Simulation summary

crystal; symmetry; method; dω/dP of the highest-frequency phonon [cm-1/GPa]; mode gamma of the highest-energy phonon; lowest mode Grüneisen parameter γ_i, excluding modes below 50 cm-1; bulk modulus (K) [GPa]; expt.
Y3CuO; Cmcm; r²SCAN; 7.4; 1.99; 1.0; 82; -
aluminium fluoride (AlF3); P4/nmm; r²SCAN; 9.0; 1.36; -14.8; 119; AlF3 (R-3c): bulk modulus = 53.06 GPa (powder, 295 K, diamond-anvil X-ray diffraction)
La3Ga; Pm-3m; r²SCAN; 0.2; 0.10; 0.1; 41; -
MnRhP; P-62m; r²SCAN; 3.9; 1.75; 1.1; 169; bulk modulus = 213.5 GPa (high-pressure X-ray diffraction)
magnesium tetraboride (MgB4); Pnma; r²SCAN; 8.7; 1.25; 0.31; 162; -
ErAu3Al7; R-3c; r²SCAN; 5.8; 1.77; 0.4; 114; -
LiNbO3-type zinc metatitanate; -; r²SCAN; 3.6; 0.90; -0.26; 192; -
Hf2TiN; Immm; r²SCAN; 6.0; 1.56; 0.48; 165; -